DFT results

DFT-r2SCAN gives niobium arsenide (Nb3As2) in P4/m an E_f of -0.67 eV/atom.

DFT-r2SCAN gives Pd5CuAg4 intermetallic in P4/mmm (remark: metallic, and in good metals electrons carry most of the heat) a Pugh's ratio B/G of 3.29, a longitudinal speed of sound of 4.30 km/s, a transverse sound velocity of 2.00 km/s, a Debye sound velocity vD of 2.25 km/s, a Debye temperature of 269 K and a minimum lattice contribution to the thermal conductivity of 0.74 W/(m·K).

r²SCAN + spin-orbit coupling predicts that SmMgTl intermetallic in P-62m (remark: The undoped crystal's own electrons and holes change the coefficient by 10 μV/K or more up to 10²⁰ per cm³ at 300 K, up to 10²⁰ at 600 K and up to 10²¹ at 900 K, and the second set's often at heavier doping and lower temperature too. Those values, of which some even have their sign reversed, hang on the overlap, and on giving electrons and holes the same relaxation time. r2SCAN can close a real gap. In the DFT code and without spin-orbit coupling, HSE06 gives these bands no gap) has a 300 K conductivity-to-relaxation-time ratio (undoped) of 20 ×10¹⁸ per Ω m s, a 600 K conductivity-to-relaxation-time ratio (undoped) of 23 ×10¹⁸ per Ω m s and a 900 K conductivity-to-relaxation-time ratio (undoped) of 28 ×10¹⁸ per Ω m s.

DFT-r2SCAN predicts that barium aluminum hydride (BaAlH5) in Pna21 has an electron polaron coupling constant α of 2.04, a polaronic binding energy of a conduction electron of 168 meV, a conduction-band polaron mass of 1.0 m_e, a Fröhlich α (holes) of 2.12, a hole polaron binding energy of 177 meV and an effective mass of the hole polaron of 1.2 m_e.

G0W0 from r²SCAN (with r²SCAN's spin-orbit coupling added) gives α-GaN a calculated smallest direct gap from G0W0 with spin-orbit coupling of 3.50 eV and a calculated minimum direct gap minus fundamental gap from G0W0 with spin-orbit coupling of 0.00 eV.

r²SCAN+rVV10 gives BaYAuSeS2 in Cmcm an average Bader volume per Ba atom of 26.2 Å3, an average Bader volume per Y atom of 14.6 Å3, an average Bader volume per Au atom of 22.4 Å3, an average Bader volume per Se atom of 28.3 Å3 and an average Bader volume per S atom of 29.4 Å3.

DFT-r2SCAN gives Ce2N2Se in P-3m1 an effective mass of holes in the a–b plane of 0.99 m_e and a mh* along c of 28 m_e.

r²SCAN+rVV10 gives P213 RuSi(100) with a P21/m Nb2Se3(10-1) overlayer a minimum interfacial distance of 2.35 Å and an interface dipole barrier of 0.13 eV.

DFT-r2SCAN gives hexagonal U3O8 (started as Amm2) a maximum spin magnetic moment on a single atom of 0.593 μB.

MACE-MPA-0 (machine-learned potential) predicts that BaCO3 in Imm2 has an E_f of -2.40 eV/atom. In the lab, BaCO3 (witherite, Pnma) shows a formation enthalpy of -1213 kJ/mol.

r²SCAN0 gives beta-TaNO in P21/c (+1.5% shear strain between [001] and [010]) a calculated minimum direct energy gap of 4.393 eV. When unstrained TaNO (P21/c) is measured, the smallest direct gap is 2.67 eV (powder, optical).

r²SCAN+U gives rubidium cobalt fluoride (Rb2CoF4) in I4/mmm a density of states effective mass for electrons of 31 m_e, an effective DOS Nc (T = 300 K) of 4.3e+21 per cm³, an energy distance to the next-lowest conduction band with the same spin orientation of 0.69 eV, an effective mass of holes of 26 m_e, a hole density-of-states effective mass of 16 m_e and a valence-band effective DOS at 300 K of 1.6e+21 per cm³.

PET-OMat-S (machine-learned potential) gives Pt7Pd intermetallic in Fm-3m (remark: without LO-TO splitting) an ω_max(Γ) of 200 cm^-1.

r²SCAN+rVV10 predicts that C12H8MnN4S2 in C2/c has a density of states effective mass for electrons of 6.7 m_e, an effective DOS Nc (T = 300 K) of 4.3e+20 per cm³, an energy distance to the next-lowest conduction band with the same spin orientation of 0.11 eV, a hole density-of-states effective mass of 18 m_e, a valence-band effective DOS at 300 K of 1.9e+21 per cm³ and a VB1–VB2 splitting in the spin channel of the VBM of 0.48 eV.

WC gives tantalum niobium vanadium nitride (TaNb2VN4) in Pmm2 (at 3 GPa) a calculated VBM–CBM gap of 0.00 eV.

r²SCAN+rVV10 gives P21/c La2Si2O7(001) with a Pm-3m HoTl(111) overlayer (remark: this method failed a lab check: work of separation) an interface separation energy of 2.01 J/m2.

DFT-r2SCAN predicts that NaLiMn2As2 in P4/nmm has a mass per unit volume of 4.22 g cm⁻³, an energy above the convex hull of competing phases of 6 meV/atom and an atomisation energy per atom of 3.17 eV/atom.

r²SCAN shifted to the HSE06 gap + spin-orbit coupling gives AlPo in P63/mmc a refractive index extrapolated to infinite wavelength of 3.12, an electronic dielectric constant of 9.75, a refractive index n (λ = 589 nm) of 3.74, a birefringence in the long-wavelength limit of 0.288, a double refraction for 589 nm light of 0.550 and a direct optical absorption onset E_onset at 1 μm⁻¹ of 1.24 eV.

PBE0 gives K4Pt2Te3Se in Cm (remark: doubtful: it includes the strain energy of another functional's geometry) a ΔE_mix vs. Immm K2PtTe2 and Immm K2PtSe2 of 10.31 meV/atom.

DFT-r2SCAN gives silver tin arsenide (Ag3Sn6As) in P-4 a magnetic moment per atom of 0.00 μB per atom.

G0W0 from r²SCAN predicts that titanium niobium sulfide (TiNbS3) in R-3 (start: r²SCAN) has a G0W0 electron lifetime at 2 eV of 2.3 fs, an inelastic mean free path of electrons at 2 eV from one-shot GW of 0.3 nm, a G0W0 hole lifetime at 2 eV of 8.8 fs, a G0W0 hole inelastic mean free path at 2 eV of 2.9 nm and an inelastic mean free path of electrons at 5 eV from one-shot GW of 0.3 nm.

r²SCAN+rVV10 shifted to the HSE06 gap predicts that rubidium promethium dysprosium selenide (Rb2PmDySe4) in P2/m has a refractive index n for 589 nm light polarised normal to (001) of 2.32, a n (E ∥ b, λ = 589 nm) of 2.48 and a real part of the refractive index for E ∥ a at 589 nm of 2.49.

rev-vdW-DF2 gives a sheet of PtSeTe a vacuum work function of 5.11 eV.

r²SCAN + spin-orbit coupling predicts that CB electrons in Ag2CuSbSe4 in I-42m (remark: The undoped crystal's own electrons and holes change the coefficient by 10 μV/K or more up to 10²⁰ per cm³ at 300 K, up to 10²⁰ at 600 K and up to 10²¹ at 900 K, and the second set's often at heavier doping and lower temperature too. Those values, of which some even have their sign reversed, hang on the overlap, and on giving electrons and holes the same relaxation time. r2SCAN can close a real gap) has a thermoelectric power (TEP) at 300 K with doping of 1e+18 per cubic centimetre of 13 uV/K, a thermoelectric power (TEP) at 300 K with doping of 1e+19 per cubic centimetre of 12 uV/K, a thermoelectric power (TEP) at 300 K with doping of 1e+20 per cubic centimetre of 4 uV/K and a thermoelectric power (TEP) at 300 K with doping of 1e+21 per cubic centimetre of -31 uV/K.